Computed values

SrZrV2O8 (P-3m1) / DFT-r2SCAN / electric field gradient V_zz at Sr: -10.2 ×10²¹ V/m² / strontium electric field gradient (EFG) asymmetry parameter: 0.00 / Sr quadrupolar coupling constant C_Q (absolute value): 75.3 MHz / max. NQR freq. (Sr): 12.6 MHz / electric field gradient V_zz at Zr: -8.59 ×10²¹ V/m² / zirconium electric field gradient (EFG) asymmetry parameter: 0.00
HfZrS2Se2 (P2_1/m), freestanding sheet, 4L / r2SCAN+D3(BJ) / energy of cleavage: 0.3 J m-2
Ge5Si8C (R3m) / DFT (LDA) / formation enthalpy: 0.2 eV atom⁻¹
ScTaRu2 (P4/mmm) / DFT-r2SCAN / modulus of elasticity in shear: 112 GPa / Young's modulus: 287 GPa / ν: 0.28 / volumetric mass density: 11.2 g cm⁻³ / bulk modulus of elasticity: 218 GPa / universal elastic anisotropy index: 0.26
Hf6VAs2 (P-62m) / DFT-r2SCAN / perceptual lightness L*: 78 / a* coordinate in CIELAB color space: 0.00 / color parameter b*: 2 / CIELAB chroma: 2
Sc2SiS (R-3m) / DFT-r2SCAN / V/N: 19 Å^3/atom
YScSeS (R3m) / DFT-r2SCAN / real dielectric function ε_1(633 nm): -7.4 / imaginary part of the dielectric constant at a wavelength of 633 nm: 12
CaMgGe (P-62m), free carriers (electrons) / r2SCAN with spin–orbit coupling (remark: The undoped crystal's own electrons and holes change the coefficient by 10 μV/K or more up to 10¹⁸ per cm³ at 300 K, up to 10¹⁹ at 600 K and up to 10¹⁹ at 900 K, and the second set's often at heavier doping and lower temperature too. Those values hang on the gap, and on giving electrons and holes the same relaxation time. r2SCAN usually makes a gap too narrow. HSE06 gives these bands a gap of 0.24 eV) / highest power factor normalised by the relaxation time at 300 K with a Seebeck coefficient of magnitude no less than 100 microvolts per K: 1.8 ×10¹⁰ W/(m K² s)
Rb3AgMg2Cl9 (P-3m1) / r2SCAN+rVV10 / on-site magnetic moment m_Ag: 0.38 Bohr magnetons
KCa4(BO3)3 (Ama2), Ba on K's site / DFT-HSE06 (remark: further charges may be stable) / (+1/-1) thermodynamic transition level above the valence band edge: 5.65 eV / (+1/-1) thermodynamic transition level below the conduction band edge: 0.83 eV / (-1/-3) thermodynamic transition level above the valence band edge: 6.48 eV / (-1/-3) thermodynamic transition level below the conduction band edge: 0.01 eV
calcium dicarbide (Immm) / DFT-r2SCAN (remark: without LO-TO splitting) / maximum zone-center phonon frequency (no LO-TO splitting): 1930 cm^-1; vs experiment: CaC2 (I4/mmm): highest zone-centre phonon = 1858 cm⁻¹ (Raman)
RhSn (Pnma), -1.2% (100) biaxial strain / SevenNet-l3i5 (machine-learned potential) (remark: doubtful: it relaxed to a cell whose proportions differ from the given one's by over 8%) / V/N: 19 Å^3/atom; vs experiment: unstrained RhSn (P213): volume = 16.90 Å³/atom (diffraction)
V3GeC (Cmcm), Ge–V antisite pair, charge: 0 / DFT-r2SCAN / antisite pair formation energy (nearby sites): 4.71 eV
Cd2Ge2AsP3 (C2), (210) surface / DFT-r2SCAN / surface energy: 0.7 J m-2
Bi2TeI (R-3m), -0.8% (0001) biaxial strain / r2SCAN+D3(BJ) / cell parameter a: 4.346 Å / c lattice constant: 55.83 Å / volumetric mass density: 7.336 g cm⁻³ / mean NN distance: 3.092 Å / minimum distance from I to its nearest neighbors: 3.271 Å / longest center-to-vertex distance in the I coordination polyhedron: 3.271 Å; vs experiment: unstrained Bi2TeI (R-3m): a = 4.38 Å (XRD)
Cu2SbBr6 (C2/m) / r2SCAN+rVV10 / on-site magnetic moment m_Cu: 0.30 Bohr magnetons
Sc3GaO (Pm-3m) / DFT-r2SCAN / average on-site IFC (Sc): 142 N/m / average on-site IFC (Ga): 81 N/m / average on-site IFC (O): 185 N/m
Ba2GeAs2 (P2_1/c) / r2SCAN+rVV10 / rms vibrational amplitude of barium along a single axis at T = 298 K: 0.106 Å / rms vibrational amplitude of germanium along a single axis at T = 298 K: 0.102 Å / rms vibrational amplitude of arsenic along a single axis at T = 298 K: 0.106 Å
CdHgZn2S4 (P-42m), under +5.4% shear between [110] and [001] / Stillinger-Weber (force field) (remark: without LO-TO splitting) / maximum zone-center phonon frequency (no LO-TO splitting): 455 cm^-1
Rb3Bi3Te2SSe3 (Cm) / DFT-r2SCAN / V/N: 34 Å^3/atom
strontium hexaaluminate (SrAl12O19), (10-10)-oriented surface, terminated by Sr (out of SrAl6O2), with O, half a plane of O, Al6O2 (out of SrAl6O2) and 2 O beneath, from the bulk band edges / DFT-HSE06 / surface ionization potential: 7.2 eV
Cs3TaO4 (I-42m) / DFT-HSE06 / cell parameter a: 6.212 Å / c lattice constant: 11.58 Å / volumetric mass density: 4.783 g cm⁻³ / mean NN distance: 2.279 Å
Mg2Cu7Al12 (P-6) / DFT-r2SCAN / N(E_F): 0.25 per eV per atom
La2OS2 (Cmc2_1), temperature: 600 K / DFT-r2SCAN / median free path of the heat carriers: 10 nm / thermal-conductivity-weighted median phonon group velocity: 2.4 km/s / median lifetime of heat-carrying phonons: 3.7 ps
LaRhCuGa2 (P4/nmm) / DFT-r2SCAN / electric field gradient V_zz at Cu: -0.20 ×10²¹ V/m² / copper electric field gradient (EFG) asymmetry parameter: 0.00 / Cu quadrupolar coupling constant C_Q (absolute value): 1.07 MHz / max. NQR freq. (Cu): 0.536 MHz
Hf3Ti4N7 (R-3m), H_N defect (site 4 of 4), H doping level: 14.3% / DFT-HSE06 / density of electronic states g(E) within roughly 0.4 eV on either side of the Fermi level: 0.305 states/eV per atom
Sr4Al6O12S (I-43m) / DFT-r2SCAN / rms vibrational amplitude of strontium along a single axis at T = 298 K: 0.108 Å / rms vibrational amplitude of aluminum along a single axis at T = 298 K: 0.080 Å / rms vibrational amplitude of oxygen along a single axis at T = 298 K: 0.117 Å / rms vibrational amplitude of sulfur along a single axis at T = 298 K: 0.118 Å
BaIr2GaSn (P4/nmm) / DFT-r2SCAN / modulus of elasticity in shear: 38.4 GPa / Young's modulus: 103 GPa / ν: 0.34 / volumetric mass density: 10.8 g cm⁻³ / bulk modulus of elasticity: 108 GPa / universal elastic anisotropy index: 0.13
1L-GaSe/1L-antimonene / r2SCAN+rVV10 with HSE06 band edges (remark: this method failed a lab check: barrier for holes) / valence band lineup (antimonene measured from GaSe): 1.479 eV
C7H9N2NaO6 (P-1), hole carriers / r2SCAN with spin–orbit coupling (remark: The undoped crystal's own electrons and holes change the coefficient by 10 μV/K or more up to 10¹⁸ per cm³ at 900 K, and the second set's often at heavier doping and lower temperature too. Those values hang on the gap, and on giving electrons and holes the same relaxation time. r2SCAN usually makes a gap too narrow. HSE06 gives these bands a gap of 2.17 eV; The holes are so heavy that they may hop rather than move in bands, which the calculation assumes) / absolute Seebeck coefficient S(T = 300 K) at doping level N = 1e+18 cm⁻³: 705 μV/K / absolute Seebeck coefficient S(T = 300 K) at doping level N = 1e+19 cm⁻³: 507 μV/K / absolute Seebeck coefficient S(T = 300 K) at doping level N = 1e+20 cm⁻³: 307 μV/K / absolute Seebeck coefficient S(T = 300 K) at doping level N = 1e+21 cm⁻³: 100 μV/K
CsAgO2 (Cmcm) / DFT-HSE06 / theoretical energy band gap: 2.8 eV
CoAsS (Pmn21) / DFT-PBEsol / lowest optical phonon frequency at Γ (imaginary shown as negative): 156.3 cm^-1